When monoclinic Li3Au3HF5 in Cm, monoclinic is calculated with DFT-PBEsol (remark: doubtful), the hole mass (harmonic mean over directions) is 1.620 m_e. We ran r2SCAN+rVV10 on AgPS3 in P42/mnm and found that its nearest neighbours (P–S) is 2.01 Å and its nearest neighbours (Ag–S) is 2.53 Å. When monoclinic Zn2P2Se6 in C2/m, monoclinic is calculated with hybrid DFT (HSE06), the electronic permittivity is 7.09, the refractive index is 2.66, the birefringence is 0.667, the reflectance below the gap is 0.206 and the electronic polarisability is 36.8 Å³ per formula unit. When the tetragonal BaWO4(001)/cubic CoCr2O4(100) interface is calculated with r2SCAN+rVV10, the shortest distance across is 2.02 Å and the interface dipole is -0.81 eV. When pyrargyrite (Ag3SbS3) is calculated with r2SCAN + spin-orbit coupling (remark: The undoped crystal's own electrons and holes change the coefficient by 10 μV/K or more up to 10¹⁸ per cm³ at 900 K, and the second set's often at heavier doping and lower temperature too. Those values hang on the gap, and on giving electrons and holes the same relaxation time. r2SCAN usually makes a gap too narrow. HSE06 gives these bands a gap of 1.44 eV), the undoped conductivity over relaxation time (a, 600 K) is 0.00062 ×10¹⁸ per Ω m s, the undoped conductivity over relaxation time (a, 900 K) is 0.024 ×10¹⁸ per Ω m s, the undoped conductivity over relaxation time (c, 600 K) is 0.00050 ×10¹⁸ per Ω m s and the undoped conductivity over relaxation time (c, 900 K) is 0.020 ×10¹⁸ per Ω m s. We ran DFT (r2SCAN) on Ca8GaGe2 in C2/m and found that its shear modulus is 16.7 GPa, its Young's modulus is 41.9 GPa, its Poisson ratio is 0.25, its density is 2.64 g/cm³, its hydrostatic bulk modulus is 27.3 GPa and its universal anisotropy index is 1.2. When orthorhombic MgHg2Se2S in Cmc2_1, orthorhombic is calculated with r2SCAN+rVV10 shifted to the HSE06 gap, the computed onset above band gap is 0.06 eV, the onset of direct absorption at 10 per μm is 2.59 eV, the direct absorption at 589 nm is 7.1 per μm and the efficiency of an ideal solar cell 0.5 μm thick by direct absorption is 31.2 %. We ran r2SCAN + spin-orbit coupling on CB electrons in hexagonal SrIn2N2 in P6_3/mmc, hexagonal (remark: The undoped crystal's own electrons and holes change the coefficient by 10 μV/K or more up to 10¹⁸ per cm³ at 900 K, and the second set's often at heavier doping and lower temperature too. Those values hang on the gap, and on giving electrons and holes the same relaxation time. r2SCAN usually makes a gap too narrow. HSE06 gives these bands a gap of 1.12 eV) and found that its Seebeck coefficient at 600 K (doping 1e+18 per cm³) is -316 μV/K, its Seebeck coefficient at 600 K (doping 1e+19 per cm³) is -142 μV/K and its Seebeck coefficient at 600 K (doping 1e+20 per cm³) is -42 μV/K. We ran r2SCAN+rVV10 on tetragonal TlLaTiO4 in P4/nmm, tetragonal and found that its energy above hull is 28 meV/atom, its cohesive energy is 6.30 eV/atom, its density is 7.27 g/cm³ and its formation energy with spin-orbit coupling is -3.002 eV/atom. We ran hybrid DFT (HSE06) on P on Si's site in amorphous Hf2Si2O5N2 (remark: this method failed its lab check in oxides; a learned potential made the glass; the carrier often lies away from the defect) and found that its standard deviation over sites of the transition level above valence band (+1/0) is 0.29 eV and its standard deviation over sites of the transition level above valence band (0/-1) is 0.24 eV. We ran DFT (r2SCAN) on ZrNb2N3 in P63/mmc and found that its computed band gap is 0.00 eV. We ran DFT (r2SCAN) on monoclinic Mg2CoSn2 in C2/c, monoclinic and found that its net moment is 0.00 μB per atom. When cubic LaRuGa3 in Pm-3m, cubic is calculated with DFT (r2SCAN), the colour CIELAB (L*) is 78, the colour CIELAB (a*) is -3, the colour CIELAB (b*) is 3 and the colour CIELAB (C*) is 4. We ran DFT (r2SCAN) on tetragonal V4Pt5Zn in P4/mmm, tetragonal and found that its shear modulus is 118 GPa, its Young's modulus is 299 GPa, its Poisson ratio is 0.27, its density is 14.5 g/cm³, its hydrostatic bulk modulus is 212 GPa and its universal anisotropy index is 0.76. We ran DFT (r2SCAN) on cubic Ta4Cu2N in Fd-3m, cubic and found that its unscreened plasma energy of free electrons is 2.59 eV, its lowest plasmon is 20.60 eV, its sunlight absorbed by an opaque piece is 44 %, its daylight through a 10 nm film is 22 % and its mean interband ε2 from 800 to 2500 nm is 37. When rhombohedral BaCa2(PO4)2 in R-3, rhombohedral is calculated with DFT (r2SCAN), the gap slope with pressure is 33.1 meV/GPa, the computed gap slope with log volume is -2.91 eV, the computed least direct gap slope with log volume is -2.56 eV and the hydrostatic bulk modulus is 88.1 GPa. When tetragonal InVO4 in I4_1/amd, tetragonal is calculated with DFT (r2SCAN), the energy of formation is -2.22 eV per atom. We ran DFT (r2SCAN) on orthorhombic BaMgAl2Sn in Imm2, orthorhombic and found that its interband ε2 (0.5 eV) is 38, its interband ε2 (0.75 eV) is 26, its interband ε2 (1 eV) is 23, its interband ε2 (1.25 eV) is 23, its interband ε2 (1.5 eV) is 21 and its interband ε2 (2 eV) is 23. We ran DFT (r2SCAN) on rhombohedral Mg2Ni3In2 in R-3m, rhombohedral and found that its colour CIELAB (L*) is 74, its colour CIELAB (a*) is 9, its colour CIELAB (b*) is 9 and its colour CIELAB (C*) is 13. We ran DFT (r2SCAN) on orthorhombic CaHfO3 in Pnma, orthorhombic and found that its electronic permittivity is 4.09, its lowest optical vibration at Γ is 86 cm⁻¹ and its highest vibration at Γ, with the longitudinal shift is 794 cm⁻¹. We ran DFT-PBEsol on tetragonal TiWCu in P4/nmm, tetragonal (remark: without LO-TO splitting) and found that its top optical phonon is 286 cm⁻¹. When HoRu2P2 in I4/mmm is calculated with DFT (r2SCAN), the shear modulus is 110 GPa, the Young's modulus is 274 GPa, the Poisson ratio is 0.25, the density is 9.27 g/cm³, the hydrostatic bulk modulus is 180 GPa and the universal anisotropy index is 0.23. When La2PoI2 in P-3m1 is calculated with rev-vdW-DF2, the density is 6.24 g/cm³, the energy above competing phases is 27 meV/atom and the states at Fermi level is 0.61 per eV per atom. In experiments on ZnIn2S4 (P63mc), the band gap is 2.4 eV (hexagonal, powder, UV-vis diffuse reflectance). When ZnIn2S4 in P63mc is calculated with r2SCAN + spin-orbit coupling, the r2SCAN gap with the coupling is 0.54 eV.